By experiment, one obtains for Er2Te2S2O13 (P-1, 38 atoms per cell, 100 K, diffraction) a unit cell volume of 554.1 Å³.

By experiment, one obtains for CuSbYb (GaGeLi type, P63mc, Z = 2) a unit cell volume of 137.2 Å³.

By experiment, one obtains for Mo3Ir (A15, Pm-3n, Z = 2) a unit cell volume of 122.6 Å³.

By experiment, one obtains for YMnO3 (orthorhombic perovskite, Pnma, Z = 4, powder, Pbnm setting) a unit cell volume of 225.8 Å³.

Measurements on LaAlO3 (rhombohedral, R-3c, hexagonal axes, Z = 6) yield a unit cell volume of 326.7 Å³.

Measurements on NiFe2O4 (spinel, Fd-3m, Z = 8) yield a unit cell volume of 594.8 Å³.

By experiment, one obtains for C12H4O2S5 (P-1, 46 atoms per cell, 100 K, diffraction) a unit cell volume of 602.8 Å³.

By experiment, one obtains for PbSm3C (cubic antiperovskite, Pm-3m, 5 atoms per cell) a unit cell volume of 124.1 Å³.